Calculated properties

| Formula | Symmetry | Case | Method | Remark | Result | measured |
|---|---|---|---|---|---|---|
| Hf5S9Se | P3m1 | - | PBE | - | theoretical band gap 0.43 eV | - |
| CDP (CsH₂PO₄) | P2₁, No. 4 | under biaxial strain of -0.8% in the (001) plane | r2SCAN | - | static dielectric constant 5.7 | unstrained CsH2PO4 (P21/m): static permittivity 6.15 (285 K, at 9.5 GHz) |
| half-Heusler ScNiBi | F-43m | - | PBEsol | without LO-TO splitting | highest zone-center phonon 224 cm⁻¹ | - |
| hcp Cd | P63/mmc | +1.5% shear strain between [0001] and [11-20] | PBEsol+SOC | - | density of states within about 0.2 eV of the Fermi level 0.229 states/eV per atom; mean Fermi velocity 13.11 10⁵ m/s | - |
| Cs3NbTe4 | P-421c | - | HSE06 | - | theoretical least direct gap 2.08 eV | - |
| YCuGe | P63/mmc | - | r2SCAN | - | volume 19.1 Å³ per atom | - |
| Cs2MnFeH6 | I4/mmm | - | r2SCAN | - | formation energy 0.07 eV per atom | - |
| Y₂MnAlO₆ | R3̄, No. 148 | - | PET-OMat-S (machine-learned potential) | - | lowest optical phonon at the zone centre (negative if imaginary) -512.7 cm⁻¹ | - |
| Ga3AlN4 | Pm | - | PBEsol | doubtful | hole mass (harmonic mean over directions) 0.575 m_e | - |
| NiCrF₆ | R3̄, No. 148 | - | r2SCAN | - | density 4.09 g/cm³; energy above competing phases -43 meV/atom; cohesive energy 4.25 eV/atom | - |
| Tl₃ScF₆ | Fm3̄m, No. 225 | - | r2SCAN | - | formation energy -2.82 eV per atom | - |
| Ta2Mo2CN | I-4m2 | - | PBEsol | - | lowest optical phonon at the zone centre (negative if imaginary) 147.3 cm⁻¹; resistivity from phonons at 300 K (in the basal plane) 28.08 μΩ cm; resistivity from phonons at 300 K (along c) 27.74 μΩ cm; electron-phonon coupling constant λ 0.470; electrons' mean free path at 300 K 4.665 nm | - |
| Li3EuSb2 | P-3m1 | - | r²SCAN+rVV10 | - | largest atomic moment 6.70 μB; magnetisation 0.00 T; size of the spin polarisation at Fermi level 0.0 %; lead of parallel spins over the best other order -8 meV per magnetic atom | - |
| Mn₂Be | I4/mcm, No. 140 | - | r2SCAN | - | magnetic moment 0.00 μB per atom | - |
| Cs₂PoSeS | C2/m, No. 12 | - | r2SCAN | - | magnetic moment 0.00 μB per atom | - |
| KMnVO4 | P-3 | - | r²SCAN+U | - | theoretical least direct gap 3.05 eV | - |
| HfZrC₂ | P4/mmm, No. 123 | - | r2SCAN | - | density of states within about 0.4 eV of the Fermi level 0.136 states/eV per atom | - |
| MnNiRhSn | F4̄3m, No. 216 | - | r2SCAN | - | magnetic moment 1.25 μB per atom | MnNiRhSn (L2_1 Heusler, Fm-3m): saturation moment per atom 1.01 μB |
| AgFe₂O₄ | C2/m, No. 12 | - | r²SCAN+U | - | density 4.91 g/cm³; energy above competing phases 144 meV/atom; states at Fermi level 0.24 per eV per atom | - |
| TlI | Fm-3m | - | PBE | - | density 6.08 g/cm³; cohesive energy 2.34 eV/atom | TlI (Cmcm): cohesive energy 2.1 eV per atom; TlI (yellow rhombic, Cmcm): density 7.1 g/cm³ |
| AlGaNAs | Pmm2 | - | PBEsol | - | density of states within about 0.2 eV of the Fermi level 0.164 states/eV per atom; mean Fermi velocity 4.597 10⁵ m/s; resistivity times mean free path, ρλ (mean over directions) 33.87 10⁻¹⁶ Ω m² | - |
| skutterudite cobalt triarsenide | - | - | r2SCAN | - | volume 17.2 Å³ per atom | volume 17.26 Å³/atom (diffraction) |
| Ti₂Cd | I4/mmm, No. 139 | +1.6% biaxial strain in (001), no Poisson relaxation | PBEsol | - | phonon-limited resistivity at 300 K 44.0 μΩ cm | - |
| half-Heusler HfPtGe | - | +2.4% strain applied along the [001] axis | r2SCAN | - | hole mass (harmonic mean over directions) 0.297 m_e; energy relative to the unstrained cell 4.388 meV/atom; uniaxial stress, positive in tension 3.058 GPa | - |
| PbGe | F4̄3m, No. 216 | keeping the SnGe lattice | PBE | - | density of states within about 0.2 eV of the Fermi level 0.137 states/eV per atom | - |
| Rb₃Au₄ | R3̄m, No. 166 | - | r²SCAN+rVV10, for the best-conducting or the mean polarisation | - | energy of the lowest plasmon for the best-conducting or the mean polarisation 1.40 eV | - |
| BaZnTiO₄ | P1, No. 1 | - | r2SCAN | - | volume 16.2 Å³ per atom | - |
| La₃SiCl₃ | Pm3̄m, No. 221 | - | PBEsol | - | phonon-limited resistivity at 300 K 43.2 μΩ cm | - |
| strontium metaniobate (SrNb₂O₆) | P2₁, No. 4 | - | r2SCAN | - | density 4.93 g/cm³; cohesive energy 6.61 eV/atom | SrNb2O6 (monoclinic, P21/c): density 5.11 g/cm³ (298 K) |
| titanium(II) sulfide (TiS) | P4/nmm, No. 129 | - | PBE | doubtful: it relaxed to a cell whose proportions differ from the given one's by over 8% | volume 16.5 Å³ per atom | TiS (R-3m): volume 14.86 Å³/atom (diffraction) |
| BaMg₂RhH₈ | P3̄m1, No. 164 | - | r²SCAN+rVV10, from the optical spectrum | - | plasma energy of the free electrons 3.00 eV | - |
| Mg₄SiGe | P4/mmm, No. 123 | - | PET-OMAD-S (machine-learned potential) | - | shear modulus (Hill average) 38.74 GPa; Young's modulus (Hill average) 92.67 GPa; highest zone-centre vibration of the computed cell 315.0 cm⁻¹; energy of mixing from Mg2Si and Mg2Ge in the Fm-3m structure 0.452 meV/atom; Poisson's ratio (Hill average) 0.196; longitudinal speed of sound in a polycrystal 6.303 km/s | - |